When Al2B2P3As in P3m1 is calculated with BEEF-vdW, the VRH shear modulus G is 61.33 GPa, the Young's modulus (Voigt–Reuss–Hill average) is 151.8 GPa, the elastic stiffness constant C11 is 174.1 GPa, the elastic stiffness constant C12 is 47.15 GPa and the elastic stiffness constant C13 is 39.73 GPa.
When ordered In0.25Al0.75As0.25Sb0.75 in R3m is calculated with SevenNet-0 (machine-learned potential), the VRH shear modulus G is 17.31 GPa, the Young's modulus (Voigt–Reuss–Hill average) is 46.40 GPa, the elastic stiffness constant C11 is 72.13 GPa, the elastic stiffness constant C12 is 36.84 GPa, the elastic stiffness constant C13 is 35.06 GPa and the elastic stiffness constant C33 is 77.47 GPa.
When SrMg2F6 in C2/m is calculated with SevenNet-0 (machine-learned potential), the VRH shear modulus G is 27.52 GPa, the Young's modulus (Voigt–Reuss–Hill average) is 71.39 GPa, the Hill-averaged Poisson ratio is 0.297, the longitudinal sound speed in the polycrystalline material is 5.500 km/s, the polycrystalline transverse sound velocity is 2.955 km/s and the θD from the mean sound velocity is 401.5 K.
We ran PET-MAD-S 1.6 (machine-learned potential) on Ag3BiSe4 in P-43m and found that its VRH shear modulus G is 7.28 GPa, its Young's modulus (Voigt–Reuss–Hill average) is 20.70 GPa, its elastic stiffness constant C11 is 50.13 GPa, its elastic stiffness constant C12 is 41.59 GPa, its elastic stiffness constant C44 is 10.40 GPa and its Hill-averaged Poisson ratio is 0.422.
When potassium silver thallium iodide (K2AgTlI4) in P2/m is calculated with PET-OMat-S (machine-learned potential), the VRH shear modulus G is 4.62 GPa, the Young's modulus (Voigt–Reuss–Hill average) is 11.60 GPa, the Hill-averaged Poisson ratio is 0.255, the longitudinal sound speed in the polycrystalline material is 1.806 km/s, the polycrystalline transverse sound velocity is 1.036 km/s and the θD from the mean sound velocity is 97.60 K.
When ordered GaAs0.25Sb0.75 in I-42m is calculated with DFT-PBEsol, the VRH shear modulus G is 32.73 GPa, the Young's modulus (Voigt–Reuss–Hill average) is 82.24 GPa, the elastic stiffness constant C11 is 87.24 GPa, the elastic stiffness constant C12 is 40.72 GPa, the elastic stiffness constant C13 is 40.89 GPa and the elastic stiffness constant C33 is 86.71 GPa.
We ran SevenNet-l3i5 (machine-learned potential) on barium tantalum oxide (BaTa2O6) in P-31m and found that its VRH shear modulus G is 40.23 GPa, its Young's modulus (Voigt–Reuss–Hill average) is 105.8 GPa, its elastic stiffness constant C11 is 212.7 GPa, its elastic stiffness constant C12 is 113.4 GPa, its elastic stiffness constant C13 is 51.16 GPa and its elastic stiffness constant C33 is 98.61 GPa.
When CuInGa4Se8 in P-42m is calculated with DFT-PBEsol, the VRH shear modulus G is 22.99 GPa, the Young's modulus (Voigt–Reuss–Hill average) is 58.47 GPa, the elastic stiffness constant C11 is 64.77 GPa, the elastic stiffness constant C12 is 42.05 GPa and the elastic stiffness constant C13 is 28.91 GPa.
When barium beryllium phosphide (BaBe2P2) in I4/mmm is calculated with MACE-MPA-0 (machine-learned potential), the VRH shear modulus G is 37.28 GPa, the Young's modulus (Voigt–Reuss–Hill average) is 94.65 GPa, the elastic stiffness constant C11 is 152.1 GPa, the elastic stiffness constant C12 is 17.20 GPa, the elastic stiffness constant C13 is 42.28 GPa and the elastic stiffness constant C33 is 109.3 GPa.
When CoPt5 in P4/mmm is calculated with MACE-MPA-0 (machine-learned potential), the VRH shear modulus G is 72.14 GPa, the Young's modulus (Voigt–Reuss–Hill average) is 197.8 GPa, the elastic stiffness constant C11 is 401.0 GPa, the elastic stiffness constant C12 is 160.4 GPa, the elastic stiffness constant C13 is 216.2 GPa and the elastic stiffness constant C33 is 315.9 GPa.
We ran PET-MAD-S 1.6 (machine-learned potential) on Hg2MgSeTe2 in P3m1 and found that its VRH shear modulus G is 12.98 GPa, its Young's modulus (Voigt–Reuss–Hill average) is 35.24 GPa, its elastic stiffness constant C11 is 63.12 GPa, its elastic stiffness constant C12 is 32.88 GPa, its elastic stiffness constant C13 is 27.49 GPa and its elastic stiffness constant C33 is 69.22 GPa.
When TaNb2CN2 in P-3m1 is calculated with MACE-MPA-0 (machine-learned potential), the VRH shear modulus G is 86.40 GPa, the Young's modulus (Voigt–Reuss–Hill average) is 238.7 GPa, the elastic stiffness constant C11 is 447.6 GPa, the elastic stiffness constant C12 is 271.8 GPa, the elastic stiffness constant C13 is 285.4 GPa and the elastic stiffness constant C33 is 441.0 GPa.
We ran MACE-MPA-0 (machine-learned potential) on NbIrZn in Cmcm and found that its VRH shear modulus G is 80.48 GPa, its Young's modulus (Voigt–Reuss–Hill average) is 210.3 GPa, its Hill-averaged Poisson ratio is 0.307, its longitudinal sound speed in the polycrystalline material is 4.892 km/s, its polycrystalline transverse sound velocity is 2.584 km/s and its θD from the mean sound velocity is 340.6 K.
When Au in Fm-3m is calculated with EAM (force field), the VRH shear modulus G is 27.53 GPa, the Young's modulus (Voigt–Reuss–Hill average) is 78.30 GPa, the elastic stiffness constant C11 is 186.5 GPa, the elastic stiffness constant C12 is 157.5 GPa, the elastic stiffness constant C44 is 42.21 GPa and the Hill-averaged Poisson ratio is 0.422. In experiments on Au (Fm-3m), the shear modulus is 27 GPa, the Young's modulus is 77 GPa (293 K), the C11 is 194 GPa (single crystal), the C12 is 157 GPa (fcc, single crystal, 298 K), the C44 is 42 GPa (fcc) and the Poisson's ratio is 0.41 (polycrystalline average).
When TaMo3C2N2 in P3m1 is calculated with PET-OMAD-S (machine-learned potential), the VRH shear modulus G is 211.3 GPa, the Young's modulus (Voigt–Reuss–Hill average) is 523.6 GPa, the elastic stiffness constant C11 is 545.2 GPa, the elastic stiffness constant C12 is 194.7 GPa, the elastic stiffness constant C13 is 208.3 GPa and the elastic stiffness constant C33 is 725.4 GPa.
When LaYO2Te in I4mm is calculated with SevenNet-0 (machine-learned potential), the VRH shear modulus G is 25.95 GPa, the Young's modulus (Voigt–Reuss–Hill average) is 68.72 GPa, the elastic stiffness constant C11 is 129.7 GPa, the elastic stiffness constant C12 is 50.53 GPa, the elastic stiffness constant C13 is 37.23 GPa and the elastic stiffness constant C33 is 90.03 GPa.